{"formula": "YHSe", "sg": "No. 187", "xc": "r2SCAN", "density [g/cm³]": 5.61}
{"formula": "MgMnO(BO3)", "sg": "No. 14", "xc": "r²SCAN+U+rVV10", "calculated band gap [eV]": 1.95}
{"formula": "BaAg2GeSe4", "sg": "No. 23", "lab value": "band gap = 1.57 eV (298 K, diffuse reflectance)", "xc": "DD-r²SCANH with spin-orbit coupling", "calculated band gap [eV]": 1.16}
{"formula": "Rb2CuNiCl6", "sg": "No. 139", "xc": "r²SCAN+rVV10", "volume [Å³/atom]": 22.9}
{"formula": "NbSBr", "sg": "R3m", "xc": "optB86b-vdW", "density [g/cm³]": 5.11, "energy above competing phases [meV/atom]": 10}
{"formula": "La3WN5", "sg": "No. 140", "xc": "r²SCAN+rVV10", "density [g/cm³]": 7.91, "energy above competing phases [meV/atom]": -22, "cohesive energy [eV/atom]": 6.51}
{"formula": "SRO", "sg": "No. 74", "case": "double counting: following, kelvin: 600", "xc": "PBEsol+DMFT at 600 K with no U on the anions", "magnetic ions' share of the states at the poorer edge of the gap by DMFT, taken as 0 if there is no gap or a wide band sets it [%]": 0.0}
{"formula": "Cs2PdI2Cl4", "sg": "I4/mmm", "xc": "HSE06", "calculated least direct gap [eV]": 1.70}
{"formula": "Fe4BP", "sg": "No. 124", "xc": "r2SCAN", "energy of formation [eV/atom]": -0.13}
{"formula": "Cu3ZnAsO8", "sg": "No. 166", "xc": "r2SCAN", "energy of formation [eV/atom]": -0.74}
{"formula": "CuPt-ordered In2PAs", "case": "uniaxial strain ε = -0.5% along [0001]", "xc": "PBE", "volume [Å³/atom]": 27.8}
{"formula": "BaSrBiTaO6", "sg": "No. 4", "xc": "a calculation of effective masses (r²SCAN on HSE06's structure, without spin-orbit coupling)", "mean hole mass in r2SCAN [mₑ]": 8.74, "density-of-states mass of the electrons [mₑ]": 0.96, "electron mass in the lightest direction [mₑ]": 0.70, "electron mass in the heaviest direction [mₑ]": 1.43, "electrons' distance to the next band at their edge [eV]": 0.19, "density-of-states mass of the holes [mₑ]": 9.67}
{"formula": "monoclinic hafnia", "case": "+3.6% [001]/[010] shear strain", "xc": "optB88-vdW", "mean electron mass [m_e]": 1.52}
{"formula": "Ga2GeTe", "sg": "No. 122", "xc": "r²SCAN+rVV10", "density-of-states mass of the electrons [mₑ]": 0.05, "electron mass in the lightest direction [mₑ]": 0.05, "electron mass in the heaviest direction [mₑ]": 0.06, "electrons' distance to the next band at their edge [eV]": 0.53, "density-of-states mass of the holes [mₑ]": 0.84, "hole mass in the lightest direction [mₑ]": 0.29}
{"formula": "CHAsO", "sg": "No. 31", "xc": "optB86b-vdW", "density [g/cm³]": 4.08, "energy above competing phases [meV/atom]": 559}
{"formula": "brucite MgH2O2", "sg": "P-3m1", "case": "+1% uniaxial strain along [11-20], other dimensions held", "xc": "PBE+D3(BJ)", "calculated smallest direct gap [eV]": 4.519}